First-principles data

r2SCAN+SOC gives CB electrons in CaIn2As2 (R-3m) (remark: The undoped crystal's own electrons and holes change the coefficient by 10 μV/K or more up to 10¹⁸ per cm³ at 600 K and up to 10¹⁹ at 900 K, and the second set's often at heavier doping and lower temperature too. Those values hang on the gap, and on giving electrons and holes the same relaxation time. r2SCAN usually makes a gap too narrow. HSE06 gives these bands a gap of 0.44 eV) a peak thermoelectric power factor per relaxation time at 600 K for a thermopower magnitude of 100 μV/K or more of 18 ×10¹⁰ W/(m K² s). r2SCAN+SOC predicts that KCd(CO3)F (P-6c2) has a valence-band spin splitting of 0.00 meV and a spin splitting of the conduction band of 0.00 meV. DFT (r2SCAN) gives Na2SrGeS4 (R3c) a main component Vzz of the EFG tensor at Sr of 2.50 ×10²¹ V/m², an EFG asymmetry (Sr) of 0.30, a size of the Sr NMR quadrupolar coupling CQ of 18.4 MHz, a highest Sr NQR frequency of 3.05 MHz, a main component Vzz of the EFG tensor at Ge of -1.87 ×10²¹ V/m² and an EFG asymmetry (Ge) of 0.38. hybrid DFT (HSE06) predicts that a Se interstitial in ordered CdTe0.5Se0.5 (I-42d) has a transition level (+2/0) above Ev of 0.29 eV and a transition level (+2/0) below Ec of 1.18 eV. DFT (r2SCAN) predicts that La12In3Bi (P4/mmm) has a d ln M/d ln V of 8.30 and a bulk modulus (K) of 37.8 GPa. a hybrid's calculation of manganese's light (HSE06 ΔSCF on r2SCAN+U's structure, scaled to measurement) gives Y3Mg2AlSi2O12 garnet (I41/acd) a Mn²⁺ emission energy of 1.69 eV. DFT (r2SCAN) predicts that Pd8AgBi2 (Immm) has an average QTAIM atomic volume of Pd of 17.0 Å^3, an average QTAIM atomic volume of Ag of 15.4 Å^3 and an average QTAIM atomic volume of Bi of 20.1 Å^3. DFT (r2SCAN) predicts that the (001) surface of RbSc3F10 (Pmma) (ending in half a plane of Sc over Rb) has an azimuthally averaged tensile surface stress of 0.2 N/m. DFT (r2SCAN) gives Zr3Ir2Sn3 (P-62m) a volume-normalized absorption cross section of a small nanosphere in water (400–700 nm) of 12 μm²/μm³ and a volume-normalized absorption cross section of a small nanosphere in water (700–1350 nm) of 4.1 μm²/μm³. r2SCAN shifted to the HSE06 gap gives K2Na(NH2)3 (P42/m) a long-wavelength refractive index of 1.56, a high-frequency dielectric constant of 2.42, an optical constant n at 589 nm of 1.58, a birefringence Δn at long wavelengths of 0.007, a 589 nm birefringence of 0.009 and a Vd of 28. HISS gives MnFe2Co3 (P4/mmm) a cell volume per atom of 12.1 Å³ per atom. r2SCAN+rVV10 shifted to the HSE06 gap predicts that Pb4O2(SO4)(OH)2 (P-1) has a long-wavelength refractive index of 2.03, a high-frequency dielectric constant of 4.13, an optical constant n at 589 nm of 2.09, a birefringence Δn at long wavelengths of 0.075, a 589 nm birefringence of 0.087 and a Vd of 23. When it is measured, the refractive index is 2.1 (powder). r2SCAN with HSE06 band edges predicts that an O vacancy defect in hexagonal Y(OH)3 (at the defect's most favorable μ limit) (remark: further charges may be stable) has a ΔHf (EF = E_VBM + Eg/2) of 2.02 eV. DFT (r2SCAN) predicts that ThTi2O6 (C2/c) has a constant-volume specific heat capacity at 298 K of 0.402 J/g·K. PBEsol+DMFT predicts that Ta2Nb2VN5 (P-6m2) has a largest screened d-shell local moment in the paramagnetic phase of 0.039 Bohr magnetons, a max. instantaneous d moment of 1.689 Bohr magnetons and a QP mass enhancement of 1.122. r2SCAN+D3(BJ)-ATM gives Cs2KLa3Te3Se3 (P1) (remark: doubtful: it includes the strain energy of another functional's geometry) an E_form of -1.92 eV atom⁻¹.